First-principles data

## tetragonal In<sub>2</sub>Ag<sub>2</sub>Ca [P4/nmm]
r²SCAN results
hull distance: 79 meV/atom
E<sub>coh</sub>: 2.80 eV per atom
D(E<sub>F</sub>): 0.44 per eV per atom
γ<sub>bare</sub>: 5.20 mJ/(mol K²)
theoretical density: 6.70 g/cc

## tetragonal GaIr<sub>2</sub>LaGe [P4/nmm]
r²SCAN results
hull distance: 0.0 meV/atom
E<sub>coh</sub>: 5.85 eV per atom
D(E<sub>F</sub>): 0.58 per eV per atom
γ<sub>bare</sub>: 6.80 mJ/(mol K²)
theoretical density: 11.8 g/cc
formation energy per atom including spin-orbit coupling: -0.857 eV per atom

## orthorhombic ordered Nb<sub>2</sub>W<sub>0.5</sub>Mo<sub>0.5</sub> [Cmmm]
r²SCAN results
hull distance: 8 meV/atom
E<sub>coh</sub>: 6.62 eV per atom
D(E<sub>F</sub>): 0.90 per eV per atom
γ<sub>bare</sub>: 6.39 mJ/(mol K²)
theoretical density: 10.5 g/cc
formation energy per atom including spin-orbit coupling: -0.056 eV per atom

## tetragonal AgLa<sub>5</sub>Si<sub>2</sub> [I4/mcm]
r²SCAN results
hull distance: 24 meV/atom
E<sub>coh</sub>: 4.48 eV per atom
D(E<sub>F</sub>): 0.93 per eV per atom
γ<sub>bare</sub>: 17.52 mJ/(mol K²)
theoretical density: 5.96 g/cc

## tetragonal AlMoP [I4mm]
r²SCAN results
hull distance: 84 meV/atom
E<sub>coh</sub>: 4.72 eV per atom
D(E<sub>F</sub>): 0.08 per eV per atom
γ<sub>bare</sub>: 0.57 mJ/(mol K²)
theoretical density: 6.15 g/cc

## orthorhombic RuY<sub>4</sub>Se<sub>3</sub> [Cmmm]
r²SCAN results
hull distance: 43 meV/atom
E<sub>coh</sub>: 5.38 eV per atom
D(E<sub>F</sub>): 0.53 per eV per atom
γ<sub>bare</sub>: 10.00 mJ/(mol K²)
theoretical density: 5.89 g/cc

## tetragonal ZnRu<sub>3</sub>V<sub>2</sub> [P4/mmm]
r²SCAN results
hull distance: 0.0 meV/atom
E<sub>coh</sub>: 5.32 eV per atom
D(E<sub>F</sub>): 0.56 per eV per atom
γ<sub>bare</sub>: 7.98 mJ/(mol K²)
theoretical density: 9.74 g/cc

## LaGaSb2 [C2221]
r2SCAN+rVV10 results
hull distance: 35 meV/atom
E<sub>coh</sub>: 4.04 eV per atom
D(E<sub>F</sub>): 0.22 per eV per atom
γ<sub>bare</sub>: 2.12 mJ/(mol K²)
theoretical density: 6.82 g/cc
formation energy per atom including spin-orbit coupling: -0.831 eV per atom

## orthorhombic IrZrSi [Pnma]
r²SCAN results
hull distance: 0.0 meV/atom
E<sub>coh</sub>: 7.03 eV per atom
D(E<sub>F</sub>): 0.56 per eV per atom
γ<sub>bare</sub>: 3.99 mJ/(mol K²)
theoretical density: 10.75 g/cc
formation energy per atom including spin-orbit coupling: -1.195 eV per atom

## MgPd2Al [Fm-3m]
r²SCAN results
hull distance: 0.0 meV/atom
E<sub>coh</sub>: 4.21 eV per atom
D(E<sub>F</sub>): 0.36 per eV per atom
γ<sub>bare</sub>: 3.36 mJ/(mol K²)
theoretical density: 7.40 g/cc

## Ca3Rh2Bi3 [Cmcm]
r2SCAN+rVV10 results
hull distance: 40 meV/atom
E<sub>coh</sub>: 3.96 eV per atom
D(E<sub>F</sub>): 0.46 per eV per atom
γ<sub>bare</sub>: 8.80 mJ/(mol K²)
theoretical density: 7.87 g/cc
formation energy per atom including spin-orbit coupling: -0.683 eV per atom

## cubic CuPd<sub>2</sub>As [Fm-3m]
r²SCAN results
hull distance: 91 meV/atom
E<sub>coh</sub>: 3.93 eV per atom
D(E<sub>F</sub>): 0.38 per eV per atom
γ<sub>bare</sub>: 3.56 mJ/(mol K²)
theoretical density: 10.15 g/cc

## monoclinic AlInMg [C2/m]
r²SCAN results
hull distance: 79 meV/atom
E<sub>coh</sub>: 2.58 eV per atom
D(E<sub>F</sub>): 0.41 per eV per atom
γ<sub>bare</sub>: 2.91 mJ/(mol K²)
theoretical density: 4.33 g/cc

## CaMgPd2Ge2 [P-3m1]
r²SCAN results
hull distance: 10 meV/atom
E<sub>coh</sub>: 3.98 eV per atom
D(E<sub>F</sub>): 0.43 per eV per atom
γ<sub>bare</sub>: 6.12 mJ/(mol K²)
theoretical density: 6.18 g/cc

## rhombohedral CoSrGe<sub>2</sub> [R-3m]
r²SCAN results
hull distance: 86 meV/atom
E<sub>coh</sub>: 3.92 eV per atom
D(E<sub>F</sub>): 0.56 per eV per atom
γ<sub>bare</sub>: 5.32 mJ/(mol K²)
theoretical density: 6.02 g/cc

## Er3Ir3Ga8 [Immm]
r²SCAN results
remark: 4f levels left out
hull distance: 62 meV/atom
D(E<sub>F</sub>): 0.42 per eV per atom
γ<sub>bare</sub>: 14.0 mJ/(mol K²)
theoretical density: 11.01 g/cc
formation energy per atom including spin-orbit coupling: -0.739 eV per atom

## LaPdGa2Al [I-4m2]
r²SCAN results
hull distance: 89 meV/atom
E<sub>coh</sub>: 4.23 eV per atom
D(E<sub>F</sub>): 0.43 per eV per atom
γ<sub>bare</sub>: 5.05 mJ/(mol K²)
theoretical density: 6.94 g/cc

## orthorhombic Al<sub>2</sub>CrMoB<sub>2</sub> [Amm2]
r²SCAN results
hull distance: 31 meV/atom
E<sub>coh</sub>: 5.16 eV per atom
D(E<sub>F</sub>): 0.24 per eV per atom
γ<sub>bare</sub>: 3.36 mJ/(mol K²)
theoretical density: 5.68 g/cc

## tetragonal CuHf<sub>3</sub> [P4/mmm]
r²SCAN results
hull distance: 41 meV/atom
E<sub>coh</sub>: 5.82 eV per atom
D(E<sub>F</sub>): 0.69 per eV per atom
γ<sub>bare</sub>: 6.48 mJ/(mol K²)
theoretical density: 12.79 g/cc
formation energy per atom including spin-orbit coupling: -0.077 eV per atom

## ScNiGe [Pnma]
r²SCAN results
hull distance: 0.0 meV/atom
E<sub>coh</sub>: 5.04 eV per atom
D(E<sub>F</sub>): 0.43 per eV per atom
γ<sub>bare</sub>: 3.06 mJ/(mol K²)
theoretical density: 6.34 g/cc

## orthorhombic NiY<sub>3</sub>B<sub>7</sub> [Cmcm]
r²SCAN results
hull distance: 95 meV/atom
E<sub>coh</sub>: 6.04 eV per atom
D(E<sub>F</sub>): 0.34 per eV per atom
γ<sub>bare</sub>: 8.9 mJ/(mol K²)
theoretical density: 5.27 g/cc

## Mn6NiPt [P4/mmm]
r²SCAN results
hull distance: 17 meV/atom
E<sub>coh</sub>: 4.01 eV per atom
D(E<sub>F</sub>): 0.42 per eV per atom
γ<sub>bare</sub>: 7.84 mJ/(mol K²)
theoretical density: 8.79 g/cc
formation energy per atom including spin-orbit coupling: -0.293 eV per atom

## La2Zn3Al [Imm2]
r²SCAN results
hull distance: 57 meV/atom
E<sub>coh</sub>: 3.03 eV per atom
D(E<sub>F</sub>): 0.82 per eV per atom
γ<sub>bare</sub>: 11.58 mJ/(mol K²)
theoretical density: 5.73 g/cc

## Ti4V3Co5 [Amm2]
r²SCAN results
hull distance: 103 meV/atom
E<sub>coh</sub>: 4.92 eV per atom
D(E<sub>F</sub>): 0.94 per eV per atom
γ<sub>bare</sub>: 26.6 mJ/(mol K²)
theoretical density: 6.86 g/cc

## YO [R-3m]
r²SCAN results
hull distance: 88 meV/atom
E<sub>coh</sub>: 6.62 eV per atom
D(E<sub>F</sub>): 0.18 per eV per atom
γ<sub>bare</sub>: 0.84 mJ/(mol K²)
theoretical density: 4.82 g/cc

## triclinic NiTeSe<sub>2</sub> [P1]
r²SCAN results
hull distance: 101 meV/atom
E<sub>coh</sub>: 3.14 eV per atom
D(E<sub>F</sub>): 0.26 per eV per atom
γ<sub>bare</sub>: 2.48 mJ/(mol K²)
theoretical density: 6.32 g/cc
formation energy per atom including spin-orbit coupling: -0.142 eV per atom

## monoclinic CuZrSc [C2/m]
r²SCAN results
hull distance: 61 meV/atom
E<sub>coh</sub>: 4.66 eV per atom
D(E<sub>F</sub>): 0.78 per eV per atom
γ<sub>bare</sub>: 5.55 mJ/(mol K²)
theoretical density: 5.71 g/cc

## rhombohedral SnInSbSe [R3m]
r2SCAN+rVV10 results
hull distance: 110 meV/atom
E<sub>coh</sub>: 3.13 eV per atom
D(E<sub>F</sub>): 0.06 per eV per atom
γ<sub>bare</sub>: 0.52 mJ/(mol K²)
theoretical density: 5.71 g/cc
formation energy per atom including spin-orbit coupling: -0.229 eV per atom

## cubic SnPdIrMg [F-43m]
r²SCAN results
hull distance: 41 meV/atom
E<sub>coh</sub>: 4.53 eV per atom
D(E<sub>F</sub>): 0.46 per eV per atom
γ<sub>bare</sub>: 4.40 mJ/(mol K²)
theoretical density: 11.31 g/cc
formation energy per atom including spin-orbit coupling: -0.463 eV per atom

## Ba2InSn7 [P-4m2]
r²SCAN results
hull distance: 83 meV/atom
E<sub>coh</sub>: 3.28 eV per atom
D(E<sub>F</sub>): 0.42 per eV per atom
γ<sub>bare</sub>: 9.9 mJ/(mol K²)
theoretical density: 6.24 g/cc
formation energy per atom including spin-orbit coupling: -0.347 eV per atom

## orthorhombic Mg<sub>3</sub>YLa [Imma]
r²SCAN results
hull distance: 66 meV/atom
E<sub>coh</sub>: 2.71 eV per atom
D(E<sub>F</sub>): 0.71 per eV per atom
γ<sub>bare</sub>: 8.40 mJ/(mol K²)
theoretical density: 3.55 g/cc

## tetragonal Ni<sub>2</sub>LaGe<sub>2</sub> [I4/mmm]
r²SCAN results
hull distance: 0.0 meV/atom
E<sub>coh</sub>: 4.90 eV per atom
D(E<sub>F</sub>): 0.79 per eV per atom
γ<sub>bare</sub>: 9.35 mJ/(mol K²)
theoretical density: 7.70 g/cc
experimental value: Sommerfeld coefficient 12.4 mJ/(mol K²) (from 2.93 to 6.41 K, from the heat capacity, on a polycrystal)